DFT results

Crystal, Space group, System, measured, Theory, Remark, Result
La3ScSb4, No. 13, -, -, HSE06, -, calculated band gap 0.0 eV
UMo2O8, Pban, -, UMo2O8 (Pbca): volume = 15.85 Å³/atom (diffraction), r²SCAN, -, volume 14 Å³/atom
ordered LiSe0.75S0.25, No. 156, +3.6% shear strain between [0001] and [11-20], -, MACE-MPA-0 (machine-learned potential), -, energy relative to the unstrained cell 0.206 meV/atom; shear stress -0.105 GPa
Hf2InC MAX phase, No. 194, -, -, r²SCAN, -, mean Bader charge (Hf) 1.62 e; mean Bader charge (In) -0.93 e; mean Bader charge (C) -2.31 e
ordered Zn0.5Cd0.25Hg0.25S0.75Se0.25, No. 6, +2.4% biaxial strain in the (001) plane, -, Stillinger-Weber (force field), -, lowest optical phonon at the zone centre (negative if imaginary) 65.60 cm⁻¹
Y3RuAl3Si2, P-62m, -, -, r²SCAN, -, field gradient Vzz (Al) -3.38 ×10²¹ V/m²; field gradient's asymmetry (Al) 0.38; quadrupole coupling size (Al) 12.0 MHz; highest NQR line (Al) 3.50 MHz; field gradient Vzz (Si) -2.93 ×10²¹ V/m²; field gradient's asymmetry (Si) 0.00
LaAg4Si2, No. 139, -, -, r²SCAN+D3(BJ)-ATM+SOC, -, formation energy 0.0 eV/atom
Ca2PdAu3In2, No. 156, at 1 GPa, -, HSE06, -, volume 22 Å³/atom
Ti4ZnAlO2, No. 187, -, -, r²SCAN, -, width of hyperbolic range 0.00 eV; mean interband ε2 from 800 to 2500 nm 38
Cu2AgZn, No. 123, on the lattice of Pd2AgZn, -, LDA, -, lowest optical phonon at the zone centre (negative if imaginary) 95.65 cm⁻¹
BaRh2Sn, No. 194, -, -, r²SCAN, doubtful, lattice constant c 11.19 Å
ZnP2N4(10-11) slab, No. 148, "top layer ZnN3, then PN, from the bulk band edges", -, r²SCAN, -, surface electron affinity 2.1 eV
Sr2Nb2O5N, P4/mmm, -, -, r²SCAN, -, resistivity times mean free path along worst axis 21.5 ×10⁻¹⁶ Ω m²
SrIr2P2, No. 154, -, -, r²SCAN, -, bulk modulus 143 GPa
BiNiTaO6, No. 102, -, -, r²SCAN+U, -, "rms displacement at 298 K (O, c) 0.071 Å; rms displacement at 298 K (O, perpendicular to c) 0.083 Å"
TaRuRhAl, No. 216, -, -, r²SCAN, -, log moment slope with log volume 5.77; hydrostatic bulk modulus 236 GPa
ordered Cd0.75Zn0.25Se, No. 215, n-type carriers, -, r²SCAN+SOC, -, Seebeck coefficient at 900 K (doping 1e+18 per cm³) -358 μV/K; Seebeck coefficient at 900 K (doping 1e+19 per cm³) -177 μV/K; Seebeck coefficient at 900 K (doping 1e+20 per cm³) -62 μV/K
Co2Pd5Pt5, C2/m, -, -, r²SCAN, -, calculated band gap 0.0 eV
Cu3In3SiSe8, No. 81, -, -, HSE06, -, lowest optical phonon at the zone centre (negative if imaginary) 51.94 cm⁻¹
CaPd(101) slab, No. 63, -, -, PBEsol, -, surface energy 0.8 J/m2
Ac6NpO12, No. 148, -, -, r²SCAN+U, -, energy above hull 0.0 meV/atom; density 8.58 g/cm³
Cu2VBr6, No. 15, -, -, r²SCAN+U+rVV10, -, magnetisation 0.049 T; spin polarisation at Fermi level 100 %
Li3Ni2OsO6, No. 12, 189Os Mössbauer parameters, -, r²SCAN, -, isomer shift against a source of ¹⁸⁹Ir (Os) -0.17 mm/s
AuInSnSe3, No. 63, n-type carriers, -, HSE06+SOC, -, Seebeck coefficient at 900 K (doping 1e+18 per cm³) -129 μV/K; Seebeck coefficient at 900 K (doping 1e+19 per cm³) -401 μV/K; Seebeck coefficient at 900 K (doping 1e+20 per cm³) -247 μV/K; Seebeck coefficient at 900 K (doping 1e+21 per cm³) -95 μV/K
Cu3AsSe4, No. 215, -, -, r²SCAN, -, phonon energy below which half of the resistivity at 77 K lies 9.0 meV
ordered Sr0.25Ca0.75O, No. 65, "bands: hse06, direction: fastest, kelvin: 300, field: 300, length: 50", -, ensemble Monte Carlo (on r²SCAN's valleys corrected by HSE06), -, maximum drift velocity of electrons 1.66 10⁷ cm/s; field at which electrons reach 90% of their maximum velocity 800 kV/cm; field at the electrons' peak velocity 1000 kV/cm; drift velocity of electrons at 300 kV/cm 0.85 10⁷ cm/s; mean energy of electrons at 300 kV/cm 0.056 eV; mean velocity of electrons over their first 50 nm at 300 kV/cm 0.834 10⁷ cm/s
AuAgCu2, No. 123, -, -, HISS, -, density of states within about 0.2 eV of the Fermi level 0.211 states/eV per atom; mean Fermi velocity 10.65 10⁵ m/s
cuprite (Cu2O), -, vacancy–zinc complex (VCu–ZnCu), -, HSE06, shallow levels aren't counted, only stable charge 0 e
WO3, No. 113, -0.75% biaxial strain in the (100) plane, unstrained WO3 (P21/c): band gap = 2.7 eV, HSE06, -, calculated band gap 2.7 eV
YGaN2, Pna21, -, -, HSE06, -, formation energy -1.0 eV/atom
La2Mo2O9, No. 1, n-type carriers, -, r²SCAN+SOC, "The electrons are so heavy that they may hop rather than move in bands, which the calculation assumes", Seebeck coefficient at 300 K (doping 1e+18 per cm³) -721 μV/K; Seebeck coefficient at 300 K (doping 1e+19 per cm³) -522 μV/K; Seebeck coefficient at 300 K (doping 1e+20 per cm³) -323 μV/K; Seebeck coefficient at 300 K (doping 1e+21 per cm³) -117 μV/K
Rb2Li2HfO4, No. 12, -, -, r²SCAN, -, cohesive energy with spin-orbit coupling 4.89 eV/atom